A (410) slab of AlVMoO7 in Pnma, #62 (O-terminated, with O and 2 O beneath, from the bulk band edges) was studied in HSE, where its E_vac − E_VBM equals 9.0 eV. A (001) slab of Ti2Pd2InBi in I-42d, #122 (terminated by a half layer of Pd, with Ti2InBi beneath, from the bulk band edges) was studied in HSE, where its E_vac − E_VBM equals 4.3 eV. In experiments on CaSnO3 (Pnma), the surface ionisation energy is 8.305 eV (film, 12 nm, in situ UPS). A (130) slab of post-perovskite calcium tin oxide (CaO-terminated, with 2 O beneath, from the bulk band edges) was studied in r²SCAN, where its E_vac − E_VBM equals 5.4 eV. A (100) slab of Ca2V3O8 in C2/m, #12 (Ca-terminated, with 4 O beneath, from the bulk band edges) was studied in HSE, where its E_vac − E_VBM equals 3.5 eV.